Laboratory data

By experiment, one obtains for Rb2Sb4O11 (C2/m, Z = 4, 120 K, diffraction) a cell volume V of 1060 Å³.
Measurements on LuN (NaCl type, Fm-3m, 8 atoms per cell) yield a cell volume V of 107.8 Å³.
Measurements on Ca(OH)2 (hexagonal, P-3m1, 5 atoms per cell, powder, phase in biochar gasified at 600 C, XRD Rietveld refinement) yield a cell volume V of 54.98 Å³.
By experiment, one obtains for Cu3As (domeykite, I-43d, Z = 16) a cell volume V of 882.5 Å³.
Measurements on BiI3 (trigonal, D0_5 type, R-3, hexagonal axes, Z = 6) yield a cell volume V of 1016 Å³.
By experiment, one obtains for CeBS3 (Pna21, Z = 4, 298 K, diffraction) a cell volume V of 408.9 Å³.
By experiment, one obtains for La3Co2Sn7 (Cmmm, Z = 2, diffraction) a cell volume V of 582.7 Å³.
Measurements on Fe2P (P-62m, Z = 3, diffraction) yield a cell volume V of 96.96 Å³.
Measurements on FeRh (B2 (CsCl-type), Pm-3m, 2 atoms per cell) yield a cell volume V of 26.73 Å³.
Measurements on In2Se3 (hexagonal, P61, 30 atoms per cell) yield a cell volume V of 844.9 Å³.
Measurements on Al2O3 (α, R-3c, hexagonal axes, 30 atoms per cell) yield a cell volume V of 254.1 Å³.
By experiment, one obtains for Mo (Im-3m, 2 atoms per cell, diffraction) a cell volume V of 31.18 Å³.
By experiment, one obtains for ZnO (P63mc, 4 atoms per cell, 298 K, diffraction) a cell volume V of 47.6 Å³.
By experiment, one obtains for RbNiCl3 (P63/mmc, 10 atoms per cell, 20 K, indexing of a neutron Laue pattern) a cell volume V of 245 Å³.
By experiment, one obtains for Ba3InSe4Cl (I4/mcm, 36 atoms per cell, 153 K, diffraction) a cell volume V of 1094 Å³.
By experiment, one obtains for HoB12 (UB12 type, Fm-3m, Z = 4) a cell volume V of 421 Å³.
By experiment, one obtains for Cs2GeCl6 (Fm-3m, 36 atoms per cell) a cell volume V of 1064 Å³.
By experiment, one obtains for Ce2MnN3 (Immm, Z = 2, diffraction) a cell volume V of 160.9 Å³.
By experiment, one obtains for Ta2AlC (MAX phase, P63/mmc, 8 atoms per cell) a cell volume V of 112.6 Å³.
By experiment, one obtains for Na4UO5 (I4/m, Z = 2, 300 K, powder X-ray diffraction) a cell volume V of 264.3 Å³.
Measurements on VFeSb (F-43m, 12 atoms per cell, powder) yield a cell volume V of 197.1 Å³.
By experiment, one obtains for MnSnF6 (R-3, hexagonal axes, 24 atoms per cell, powder, uncertain last digit) a cell volume V of 358.2 Å³.
By experiment, one obtains for Ti3Mg2O8 (ordered spinel, P4332, 52 atoms per cell, X-ray diffraction) a cell volume V of 590.6 Å³.
By experiment, one obtains for Cs3Ti2Br9 (P63/mmc, Z = 2) a cell volume V of 921 Å³.